First-principles data

With LAK, we obtain for fluorite-type platinum dialuminide in Fm3̄m a volume per atom of 17.3 Å³/atom. Experimentally, it has a volume of 17.20 Å³/atom (diffraction).
With DFT-r2SCAN, we obtain for RuPtBe2 in Fm-3m a formation energy per atom of -0.53 eV/atom.
With PET-OMAD-S+D3(BJ) (machine-learned potential), we obtain for Ca1 Mg2 Sb2 in P3̄m1 an average lattice thermal conductivity at 300 K of 6.250 W m-1 K-1, an in-plane (⊥ c) lattice thermal conductivity at 300 K of 6.129 W m-1 K-1, a lattice thermal conductivity parallel to c (300 K) of 6.493 W m-1 K-1 and an average lattice thermal conductivity of the isotopically pure crystal at 300 K of 6.326 W m-1 K-1. Experimentally, it has a thermal conductivity of 4.55 W/(m K) (polycrystal, 295 K, laser flash).
Calculations on Li1 Zn7 in Fm3̄m with DFT-r2SCAN yield a volume per atom of 14.1 Å³/atom.
Calculations on daubréelite (iron chromium sulfide) (under biaxial strain of -1% in the (001) plane) with DFT-PBE (remark: not the ground state) yield a mass per unit volume of 3.880 g/cm^3, a mean NN distance of 2.329 Å, a minimum first-shell coordination distance d_min of S of 2.299 Å, a distance from sulfur to the furthest atom in its first coordination sphere of 2.417 Å and an out-of-plane strain normal to (001) of 0.904 %. Experimentally, unstrained FeCr2S4 (daubréelite, Fd-3m) has a density of 3.81 g/cm³ (measured density, natural mineral).
Calculations on As1 H7 Si7 in P1 with r2SCAN+rVV10 yield a formation energy per atom of 0.02 eV/atom.
Calculations on MnFe2O2F4 in P42/mnm with r2SCAN+U yield a calculated lowest direct bandgap of 1.47 eV.
With DFT-PBE, we obtain for Ag1 Al1 Cu1 in P3m1 a volume per atom of 15.2 Å³/atom.
With r2SCAN+U+rVV10 fit to orders, we obtain for Cl12 Fe3 Rb4 in R3̄m a magnon bandwidth W from a fit to the energies of magnetic configurations of 52 meV, a paramagnetic Curie temperature θp by total-energy mapping of magnetic orders of -324 K and a magnon velocity from energy mapping of 4.2 km s⁻¹.
Calculations on LiCuAl6 in Fm-3m with DFT-r2SCAN yield a mass per unit volume of 3.16 g/cm^3, a decomposition energy (negative if stable) of 85 meV/atom, a cohesion energy of 3.42 eV/atom and a total DOS at the Fermi energy of 0.30 per eV per atom.
Calculations on O13 V4 W1 in Pmm2 (spin-unpolarized) with DFT-r2SCAN yield a formation energy per atom of -2.42 eV/atom.
Calculations on Ca1 F6 Sn1 in Fm3̄m with DFT-PBEsol (remark: without LO-TO splitting) yield a top zone-centre optical mode of 612 cm⁻¹.
Calculations on Hg1 Te2 Zn1 in R3m with AM05 yield a volume per atom of 32.0 Å³/atom.
Calculations on GaTaO4 in Pnc2 with DFT-r2SCAN yield a formation energy per atom of -2.66 eV/atom.
Calculations on the (0001) surface plane of rhombohedral indium oxide (film thickness 7.3 Å) with DFT-PBE yield a surface ionisation energy of 6.86 eV. Experimentally, In2O3 (Ia-3) has a surface ionisation energy of 8.15 eV.
With DFT-PBE, we obtain for La2Au2InSb in I-42d a formation energy per atom of -0.87 eV/atom.